Calculated properties

With r²SCAN, we obtain for MgPd14Pt [P4/mmm] a calculated band gap of 0.00 eV.
In the lab, PdSe2 (Pbca) shows a band gap of 0.49 eV (layered pentagonal, 300 K, photoconductor spectral response). Calculations on orthorhombic PdSe2 [Pbca] with HSE06+D3 yield a calculated band gap of 0.47 eV.
Calculations on Mg2Sn3O8 [P63mc] with HSE yield a calculated band gap of 3.96 eV.
Calculations on Ca4CoO6 [R-3c] with r²SCAN+U yield a calculated band gap of 1.82 eV.
With HSE, we obtain for RbCuScS3 [Cmcm] a calculated band gap of 0.18 eV.
Calculations on BaGe2NbN5 [P63/mmc] (spin polarization neglected) with r²SCAN yield a calculated band gap of 1.24 eV.
Experimentally, SrAl2O4 (P21) has a band gap of 6.5 eV. Calculations on monoclinic SrAl2O4 with LAK yield a calculated band gap of 4.80 eV.
With HSE, we obtain for Ca5P3H [P63/mcm] a calculated band gap of 1.33 eV.
Calculations on K2ZnZr2F12·6H2O [P21/c] with HSE yield a calculated band gap of 7.58 eV.
With HSE, we obtain for C12H32CaO19 [C2] a calculated band gap of 6.49 eV.
With r²SCAN+rVV10, we obtain for Li7MgCu4Ge4 [P-43m] a calculated band gap of 0.00 eV.
Calculations on C29H4 [P-1] with HSE yield a calculated band gap of 0.00 eV.
Calculations on Nd3YSe6 [R3] with r²SCAN (remark: 4f levels left out) yield a calculated band gap of 2.37 eV.
Calculations on Nb4MoS8 [P63/mmc] with HSE yield a calculated band gap of 0.00 eV.
Calculations on U2Ta [P6/mmm] with vdW-DF-cx yield a calculated band gap of 0.00 eV.
With HSE, we obtain for PbSnTe2 [P4/mmm] a calculated band gap of 0.28 eV.
With AM05, we obtain for Rb2CuRhF6 [Fm-3m] a calculated band gap of 0.80 eV.
With r²SCAN, we obtain for Ni3Sn-type Mg3Cd a calculated band gap of 0.00 eV.
With HSE03, we obtain for IrNi5 [P-62m] a calculated band gap of 0.00 eV.
With HSEsol, we obtain for NbPd2 [I4/mmm] a calculated band gap of 0.00 eV.
In the lab, unstrained MgCu2O3 (Pmmn) shows a band gap of 1.0 eV. Calculations on güggenite (MgCu2O3) (sheared by +2.25% between the [001] and [010] axes) with PBEsol+DMFT yield a calculated band gap of 2.59 eV.
With HSE12s, we obtain for the MgCd2Hg2Te5(010) surface [Imm2] (9.2 Å slab) a calculated band gap of 1.85 eV.
Calculations on the (001) surface of IrPTe [P21/c] (9.1 Å film) with HSE yield a calculated band gap of 0.47 eV.
With GW (G0W0@r²SCAN), we obtain for HfMoO4 [C2/m] a calculated band gap of 1.05 eV.
With HSE06+D3, we obtain for C8H4As2 [P21/c] (under 4 GPa) a calculated band gap of 1.36 eV.
With MGGAC, we obtain for MgIn2SeS3 [P1] (+1.2% uniaxial strain along [100]) a calculated band gap of 2.85 eV.
With HSE, we obtain for K3Mg2US6 [C2/m] a calculated band gap of 2.82 eV.
Calculations on Ra3Y4O9 [R32] with DD-RSH-CAM with spin-orbit coupling yield a calculated band gap of 5.57 eV.
With r²SCAN, we obtain for BaPt2Sn2 [P21/m] a calculated band gap of 0.00 eV.
With r²SCAN, we obtain for In4C3 [R-3m] (no spin) a calculated band gap of 0.00 eV.
When ZnSnP2 (I-42d) at ambient pressure is measured, the band gap is 1.66 eV. With HSE, we obtain for chalcopyrite ZnSnP2 [I-42d] (under 1 GPa) a calculated band gap of 1.79 eV.
Experimentally, Cr2N (P-31m) has a band gap of 0 eV (metallic, no gap). Calculations on beta-Cr2N with HSE yield a calculated band gap of 0.00 eV.